Measurements on Cu (fcc, Fm-3m, 4 atoms per cell) yield a unit cell volume of 47 Å³. Measurements on Co2TiO4 (spinel, Fd-3m, 56 atoms per cell) yield a unit cell volume of 599 Å³. Measurements on CsBC2F8 (P21/m, 24 atoms per cell, diffraction) yield a unit cell volume of 371 Å³. Measurements on H12PbC4I4N2 (Pna21, 92 atoms per cell, 298 K, diffraction) yield a unit cell volume of 1420 Å³. Measurements on HfSiO4 (zircon-type tetragonal, I41/amd, 24 atoms per cell, ceramic, 300 K, X-ray diffraction) yield a unit cell volume of 258 Å³. By experiment, one obtains for LaRe4Al8 (CeMn4Al8 type, I4/mmm, Z = 2) a unit cell volume of 428 Å³. By experiment, one obtains for Cs2MnBi2S5 (Pnma, 40 atoms per cell, 153 K, X-ray diffraction) a unit cell volume of 1210 Å³. Measurements on PtTe2 (CdI2 type, P-3m1, 3 atoms per cell) yield a unit cell volume of 72 Å³. By experiment, one obtains for EuScCuTe3 (orthorhombic KZrCuS3 type, Cmcm, 24 atoms per cell, single crystal, 293 K, Cmcm setting, single-crystal XRD) a unit cell volume of 652 Å³. By experiment, one obtains for Se (γ, A8, P3121, 3 atoms per cell, 298 K) a unit cell volume of 82 Å³. Measurements on Cu2ZnSnS4 (kesterite, I-4, 16 atoms per cell) yield a unit cell volume of 320 Å³. By experiment, one obtains for Zn2SiH2O5 (Imm2, 40 atoms per cell, diffraction) a unit cell volume of 459 Å³. Measurements on Mn4N (L'1, Pm-3m, 5 atoms per cell) yield a unit cell volume of 57 Å³. By experiment, one obtains for ScNi3B (antiperovskite, Pm-3m, 5 atoms per cell) a unit cell volume of 54 Å³. Measurements on Ni3P (Ni3P type, I-4, 32 atoms per cell) yield a unit cell volume of 352 Å³. By experiment, one obtains for C6H5Br (C2/c, 96 atoms per cell, 133 K, diffraction) a unit cell volume of 1050 Å³.